Computed values

formula  space group  case  functional  remark  result  observed
Na2TlAsS4  Pmn21  -  r2SCAN+rVV10  -  nearest neighbours (As–S) 2.17 Å; nearest neighbours (Na–S) 2.70 Å; nearest neighbours (Tl–S) 2.91 Å  -
Hf2 S4 Se2 Sn1  Cm  -  rVV10  doubtful  mean electron mass 0.71 m_e  -
m-ZrO2  -  silicon on the zirconium site paired with scandium on the zirconium site (SiZr–ScZr)  r²SCAN  -  binding energy (positive if they attract) (Sc_Zr(-1) + Si_Zr(+1) → Sc_Zr–Si_Zr(0)) 0.47 eV; binding energy (positive if they attract) (Sc_Zr(-1) + Si_Zr(0) → Sc_Zr–Si_Zr(-1)) 0.23 eV  -
Ba1 O4 P1 Rb1  Pnma  at 300 K  r²SCAN  -  frequency below which heat is carried (50%) 46 cm-1  -
tetragonal LaC2  -  -  HISS  -  volume 17.0 Å³/atom  volume 16.95 Å³/atom (diffraction)
β-Li2BeSiO4  -  (010) face, top layer O, then LiBe, O and O, from the bulk band edges  HSE  -  surface electron affinity -0.14 eV  -
Lu3 Sb4 Sc1  Pm-3m  -1.5% uniaxial strain along [111]  r²SCAN  -  uniaxial stress, positive in tension -0.758 GPa  -
GaAlN2  P4/mmm  +2% biaxial strain in the (100) plane  rMS-RPBEl  -  energy relative to the unstrained cell 10.22 meV/atom; mean in-plane stress, positive in tension 11.11 GPa  -
Fe2 Ni1  Pnma  -  r²SCAN  -  elastic constant (C44) 109 GPa; elastic constant (C55) 45.5 GPa; elastic constant (C66) 92.7 GPa  -
monoclinic ScAl3N4(010) [wurtzite (11-20)]/orthorhombic RuP2(010) heterojunction  -  -  r2SCAN+rVV10 with HSE06 band edges  -  valence offset (film less substrate) -1.93 eV; conduction offset (film less substrate) 2.06 eV  -
B2 SnTe  -  -  PET-OMAD-S (machine-learned potential)  -  volume 27.5 Å³/atom  SnTe (Fm-3m): volume 31.11 Å³/atom (diffraction)
chalcopyrite GaAlP2  -  phosphorus antisite on the gallium site (PGa)  DD-RSH-CAM  -  transition level above valence band (+2/+1) 1.21 eV; transition level below conduction band (+2/+1) 1.19 eV; transition level above valence band (+1/0) 1.60 eV; transition level below conduction band (+1/0) 0.80 eV; transition level above valence band (0/-1) 2.16 eV; transition level below conduction band (0/-1) 0.24 eV  -
Mn3PtAs2  I-42d  -  r²SCAN  -  density 8.24 g/cm³; energy above competing phases 150 meV/atom; cohesive energy 3.92 eV/atom; states at Fermi level 0.16 per eV per atom  -
Cl6 Co1 In1 K1  C2  -  r2SCAN+U+rVV10  -  mean electron mass 25.00 m_e  -
Ga3 Pd1 Rh2 Sc3  P-62m  -  r²SCAN  -  states at the Fermi level 0.60 per eV per atom  -
RbK2AlP2  Ibam  -  r2SCAN+rVV10 shifted to the HSE06 gap  -  calculated onset above band gap 0.51 eV; onset of direct absorption at 10 per μm 2.35 eV; direct absorption at 589 nm 5.0 per μm; efficiency of an ideal solar cell 0.5 μm thick by direct absorption 17.0 %  -
Pt10CdIn  Cmmm  2 + 2 superlattice  GGA-PBEsol  doubtful: the average over energy may be far from the value at the Fermi level itself, and can even change the other way  density of states within about 0.4 eV of the Fermi level 0.853 states/eV per atom  -
AgCd2AlSe4  I-42m  -  r2SCAN+rVV10 and r2SCAN  signs depend on the cell's orientation  piezoelectric strain coefficient (d14) -13.0 pC/N; piezoelectric strain coefficient (d36) -7.5 pC/N  -
Al1 Hf1 Pt2 Sr1  I-4m2  -  r²SCAN  -  states at Fermi level with spin-orbit coupling 0.67 per eV per atom  -
Hg1 Mg1 S2  P3m1  lanthanum on the mercury site (LaHg)  DD-RSH-CAM  -  transition level above valence band (+1/0) 2.29 eV; transition level below conduction band (+1/0) 0.02 eV  -
Bi6 O12 Pb1  R-3  -  r²SCAN  -  field gradient Vzz (Pb) 11.4 ×10²¹ V/m²; field gradient's asymmetry (Pb) 0.00; field gradient Vzz (Bi) 12.6 ×10²¹ V/m²; field gradient's asymmetry (Bi) 0.82; quadrupole coupling size (Bi) 128 MHz; highest NQR line (Bi) 20.1 MHz  -
Ga3 In1 P2 Sb2  P3m1  +3% biaxial strain in the (0001) plane, other dimensions held  HSE  -  calculated band gap 0.00 eV  -
Ni2 Si3 Zr2  Cmcm  -  r²SCAN  -  energy of formation -0.83 eV/atom  -
Br8 Hg3 Rb2  C2/m  -  r2SCAN+rVV10  -  energy above hull 41 meV/atom; cohesive energy 2.19 eV/atom; density 4.98 g/cm³; formation energy with spin-orbit coupling -0.971 eV/atom  -